Simulation summary

Within r2SCAN+rVV10, Ca₂SnSe₄ (space group #62) is found to have a hole mass along the a-axis of 0.85 m0, a hole mass along the b-axis of 0.94 m0 and a m*h,∥c of 2.0 m0.
Within r2SCAN+rVV10, C8H17N3O4 (space group P21) is found to have a hole mass along the a-axis of 2.3 m0 and a hole mass along the b-axis of 5.7 m0.
Within r2SCAN with HSE06 band edges, a film of TiS on CdZnTe₂(001) (remark: this method failed its lab check) is found to have an Ec − EF at the interface of 0.65 eV and an EF − Ev at the interface of 0.83 eV.
Within r2SCAN+rVV10, K₈NbPbAs₅ (space group #15) is found to have a theoretical direct band gap with SOC of 1.47 eV.
Within PBE0, Mg3Sb2 (space group P-3m1) (+1.5% uniaxial strain along [0001]) is found to have a theoretical band gap of 1.26 eV. Experimentally, unstrained Mg3Sb2 (P-3m1) has a band gap of 0.82 eV (0 K).
Within r2SCAN, TaPt (space group #123) is found to have a ρλ product along the least favorable axis of 9.82 ×10⁻¹⁶ Ω m².
Neutral antisite Si on the Rh sublattice (Si_Rh) in SrRh₂SiAs (space group #107) (cell size N_atoms = 25) was studied in r2SCAN, where its avg. 1NN radial relaxation around the defect (+ outward, − inward) equals 0.023 Å and its displacement d_max of the most displaced host atom equals 0.101 Å.
Ta₅Rh₄Ir (space group #123) was studied in r2SCAN, where its heat of formation equals -0.53 eV/atom.
Ca₃LaP₂N (space group #71) was studied in r2SCAN+SOC (remark: The undoped crystal's own electrons and holes change the coefficient by 10 μV/K or more up to 10¹⁸ per cm³ at 900 K, and the second set's often at heavier doping and lower temperature too. Those values hang on the gap, and on giving electrons and holes the same relaxation time. r2SCAN usually makes a gap too narrow. HSE06 gives these bands a gap of 1.41 eV), where its undoped conductivity σ divided by scattering time τ at 600 K equals 0.0012 ×10¹⁸ per Ω m s and its undoped conductivity σ divided by scattering time τ at 900 K equals 0.038 ×10¹⁸ per Ω m s.
Within HSE06, NaBaTaReO₆ (space group #129) is found to have a theoretical lowest direct bandgap of 1.05 eV, a density ρ of 8.14 g/cm^3 and an E_hull (compound itself excluded from the hull) of 28 meV per atom.
Within r2SCAN+rVV10, HfTe₃ (space group #63) is found to have an ωp of 3.56 eV, a Fermi velocity vF (rms) of 7.52 ×10⁵ m/s, a resistivity–mean free path product (ρλ) of 32.9 ×10⁻¹⁶ Ω m², a lowest free-carrier plasma energy of 0.82 eV, a largest principal value of ωp of 5.61 eV and an electrical resistivity times electron mean free path (ρ·λ) for transport along the best axis of 15.4 ×10⁻¹⁶ Ω m².
KLiWBr₆ (space group #163) was studied in r2SCAN+U+rVV10, where its W magnetic moment equals 1.41 μB.
Zr₃Ni₆Al₂ (space group #187) was studied in r2SCAN, where its volume equals 14.4 Å³/atom.
Migration of the O_S–Vac_S pair in zinc-blende ZnS (q=+2) was studied in HSE06, where its ΔEm for 3D migration equals 1.90 eV and its peak energy of the highest guest-atom jump equals 1.90 eV.
Within r2SCAN+U, a neutral Te vacancy in Fe2Te4O11 (space group P21/c) (Te-rich) is found to have an E_form of 5.38 eV.
Within r2SCAN, Pd₂Au₂Zn₅ (space group #2) (remark: metallic, and in good metals electrons carry most of the heat) is found to have a bulk/shear modulus ratio of 3.96, a longitudinal wave velocity of 3.89 km s⁻¹, a transverse wave speed cT of 1.69 km s⁻¹, a Debye velocity of 1.91 km s⁻¹, a Debye temperature TD of 231 K and a lower limit of lattice thermal conductivity of 0.67 W/m·K.
Within r2SCAN with HSE06 band edges, a vacant N site (Vac_N) in wurtzite-derived ZnSiN₂ (4a site, fractional coordinates 0.11, 0.15, 0.41, growth limit where the defect forms most readily) (remark: further charges may be stable) is found to have a formation energy for EF in the middle of the band gap of 3.05 eV.
Within HSE06+BSE, t-LaVO₄ (-1% uniaxial deformation along [100]) (remark: doubtful) is found to have a binding energy of the first direct exciton of 1.045 eV, a lowest optically allowed excitonic transition energy of 3.965 eV and a refractive index at 589 nm including excitonic effects of 2.116.
GaAl₄N₂As₃ (space group #160) (under biaxial strain of +1.5% in the (0001) plane) was studied in r2SCAN, where its lowest optical phonon frequency at Γ (imaginary shown as negative) equals 52.23 cm-1.
Within r2SCAN+U, Pb8MnSi6O21 (space group R-3c) is found to have a shortest Si–O bond length of 1.62 Å, a shortest Pb–O bond length of 2.19 Å and a shortest Mn–O bond length of 2.22 Å.
Within r2SCAN+U, NiAlO2 (space group C222) is found to have a net magnetization of 0.00 μB per atom.
Within r2SCAN+rVV10, RhGa₃P₂ (space group #8) is found to have a theoretical band gap of 0.00 eV.
Ti5Mo3 (space group Pmm2) was studied in r2SCAN, where its Fermi-level DOS projected onto Ti 3d orbitals (per eV per Ti atom) equals 1.44 and its Fermi-level DOS projected onto Mo 4d orbitals (per eV per Mo atom) equals 0.80.
MnAl₄ (space group #229) (in the MnGa₄ lattice) was studied in r2SCAN, where its theoretical band gap equals 0.00 eV.
Within r2SCAN, Mn₂Os(CN)₆ (space group #162) is found to have an E_coh (SOC) of 5.95 eV/atom.
SrAuSbSe₃ (space group #11) was studied in r2SCAN+rVV10, where its reflectance (λ = 450 nm) equals 40 %, its reflectance (λ = 550 nm) equals 38 %, its reflectance (λ = 633 nm) equals 36 % and its reflectance (λ = 650 nm) equals 36 %.
Pd₈Si₂Bi (space group #12) was studied in r2SCAN, where its avg. Im ε_inter for λ from 800 to 2500 nm equals 33.
Within r2SCAN, KBi₃O₄Br₂ (space group #38) is found to have an occupation n_2p per O atom of 5.0, an occupied O 2p band center relative to the valence band maximum of -2.17 eV, an occupation n_4p per Br atom of 5.6 and an occupied Br 4p band center relative to the valence band maximum of -1.18 eV.
Within SevenNet-0 (machine-learned potential), rock-salt GaTe (space group Fm-3m) is found to have a heat of formation of -0.20 eV/atom. Measurements on GaTe (C2/m) find a formation enthalpy of -78 kJ/mol (298 K, calorimetry).
Within r2SCANh, MnTiO₃-I is found to have a volume of 10.8 Å³/atom. Measurements on it find a volume of 10.89 Å³/atom (diffraction).
Y₂MgAl₂ (space group #65) was studied in r2SCAN, where its ρλ product along the least favorable axis equals 19.4 ×10⁻¹⁶ Ω m².
A vacant P site (Vac_P) in Ba₃Si₄P₆ (space group #11) (Wyckoff 4f, x = 0.29, y = 0.0, z = 0.18, most favourable chemical potentials for this defect) was studied in r2SCAN with HSE06 band edges, where its formation energy for EF in the middle of the band gap equals 1.17 eV.